{"formula": "Ti₂CS MAX phase", "xc": "r²SCAN", "volume [Å³ per atom]": 12.5, "measured": "volume = 12.49 Å³/atom (diffraction)"}
{"formula": "Na₄PdO₃", "sg": "P1̄", "xc": "r²SCAN", "volume [Å³ per atom]": 14.3}
{"formula": "Li2BiInF6", "sg": "C2221", "xc": "r²SCAN", "volume [Å³ per atom]": 14.5}
{"formula": "ordered HoOBr₀.₆Cl₀.₄", "sg": "P4/nmm", "xc": "r²SCAN+rVV10", "volume [Å³ per atom]": 18.4}
{"formula": "Ti₂AlN", "sg": "P6₃/mmc", "case": "(0001) in-plane biaxial strain of +1%", "xc": "DFT-LDA", "volume [Å³ per atom]": 12.7}
{"formula": "ordered In₀.₂₅Ga₀.₇₅Sb", "sg": "P4̄m2", "xc": "GGA-PBEsol", "volume [Å³ per atom]": 30.1}
{"formula": "ordered Hf₀.₅Ti₀.₅C", "sg": "P4/mmm", "xc": "PET-OMat-S (machine-learned potential)", "volume [Å³ per atom]": 11.5}
{"formula": "Na₂HgSn", "sg": "Cmcm", "xc": "r²SCAN+rVV10", "volume [Å³ per atom]": 27.7}
{"formula": "ScRhP", "sg": "P-62m", "xc": "r²SCAN", "volume [Å³ per atom]": 15.1}
{"formula": "β-cristobalite-type germanium oxide", "sg": "I4̄2d", "xc": "PET-MAD-S 1.6 (machine-learned potential)", "volume [Å³ per atom]": 16.0, "measured": "GeO2 (P42/mnm): volume = 9.21 Å³/atom (diffraction)"}
{"formula": "CaSnI₄", "sg": "C2/m", "xc": "HSE06+D3", "volume [Å³ per atom]": 38.5}
{"formula": "KSeCN", "sg": "Pbcm", "xc": "r²SCAN+rVV10", "volume [Å³ per atom]": 21.8}
{"formula": "LiAg2Al", "sg": "Fm-3m", "xc": "DFT-LDA", "volume [Å³ per atom]": 14.6, "measured": "volume = 15.74 Å³/atom (diffraction)"}
{"formula": "RbYS2", "sg": "R-3m", "case": "-3% biaxial strain in the (0001) plane", "xc": "PET-OMat-S (machine-learned potential)", "volume [Å³ per atom]": 26.5, "measured": "unstrained RbYS2 (R-3m): volume = 26.95 Å³/atom (302 K, diffraction)"}
{"formula": "Li₄SiTeS₃", "sg": "Pnma", "xc": "r²SCAN", "volume [Å³ per atom]": 20.2}
{"formula": "Fr₂CeI₄Br₂", "sg": "Imm2", "xc": "r²SCAN+rVV10", "volume [Å³ per atom]": 43.9}
{"formula": "Ag4BrCl3", "sg": "Pm-3m", "xc": "HSE", "volume [Å³ per atom]": 22.7}
{"formula": "α-quartz-type gallium orthoarsenate", "sg": "P3₁21", "xc": "r²SCAN+rVV10", "volume [Å³ per atom]": 13.3, "measured": "volume = 13.61 Å³/atom (173 K, diffraction)"}
{"formula": "AgAl₃", "sg": "I4/mmm", "xc": "GGA-PBEsol", "volume [Å³ per atom]": 16.4}
{"formula": "CuZr₃Te₆", "sg": "P31m", "xc": "r²SCAN", "volume [Å³ per atom]": 28.8}
{"formula": "AgBe₃AlTe₅", "sg": "P1", "xc": "HSE", "volume [Å³ per atom]": 25.4}
{"formula": "rock-salt strontia", "xc": "GGA-PBE", "volume [Å³ per atom]": 17.7, "measured": "volume = 17.18 Å³/atom (diffraction)"}
{"formula": "Ni2BeB2", "sg": "Cmmm", "xc": "GGA-PBE", "volume [Å³ per atom]": 8.2}
{"formula": "SiSn", "sg": "R-3m", "xc": "GGA-PBEsol", "volume [Å³ per atom]": 26.7}
{"formula": "WGeAs", "sg": "C2/m", "xc": "r²SCAN+rVV10", "volume [Å³ per atom]": 16.7}
{"formula": "GaAl₂PAs₂", "sg": "Cm", "xc": "BLYP+D3", "volume [Å³ per atom]": 23.1}
{"formula": "TaNbMoC₂", "sg": "R3m", "xc": "r²SCAN", "volume [Å³ per atom]": 12.4}
{"formula": "kotulskite (PdTe)", "sg": "P63/mmc", "case": "+1.5% biaxial strain in the (0001) plane", "xc": "MACE-MPA-0 (machine-learned potential)", "volume [Å³ per atom]": 22.7, "measured": "unstrained PdTe (P63/mmc): volume = 21.17 Å³/atom (diffraction)"}
{"formula": "Mn₂(BO₃)(CO₃)", "sg": "P1", "xc": "r²SCAN", "volume [Å³ per atom]": 9.7}
{"formula": "D022 vanadium trialuminide", "sg": "I4/mmm", "case": "+1.5% [110] uniaxial strain", "xc": "r²SCAN", "volume [Å³ per atom]": 14.6}
{"formula": "Zr₃B₄C", "sg": "R3̄m", "xc": "r²SCAN", "volume [Å³ per atom]": 11.0}
{"formula": "KSr₃NbO₆", "sg": "R3̄c", "xc": "r²SCAN", "volume [Å³ per atom]": 15.3}